Calculated properties

IrTi3Nb2 (space group R-3m) | HSE06 hybrid DFT | density of states within about 0.2 eV of the Fermi level: 0.683 states/eV per atom | shear modulus (Hill average): 91.59 GPa | Young's modulus (Hill average): 235.4 GPa | elastic constant C11: 278.2 GPa | elastic constant C12: 86.67 GPa | elastic constant C13: 151.8 GPa
(110) Nb3Ti4 surface (space group I4/mmm), 4.6 Å film | r2SCAN meta-GGA | density of states within about 0.2 eV of the Fermi level: 1.391 states/eV per atom
L12 Pt3Cr, +0.75% biaxial strain in the (001) plane | DFT-LDA | density of states within about 0.2 eV of the Fermi level: 1.167 states/eV per atom | mean Fermi velocity: 3.006 10⁵ m/s | spin polarisation near the Fermi level: 59.11 % | largest spin moment on one atom: 2.667 μB | energy relative to the unstrained cell: 1.909 meV/atom | mean in-plane stress, positive in tension: 2.728 GPa; vs expt.: unstrained Pt3Cr (Pm-3m): ordered moment = 2.88 μB (for Cr, polarized neutron diffraction)
(100) Ni3V2 surface (space group Cmcm), 12.6 Å film | DFT (PBEsol) | density of states within about 0.2 eV of the Fermi level: 1.107 states/eV per atom | spin polarisation near the Fermi level: -4.31 % | largest spin moment on one atom: 0.805 μB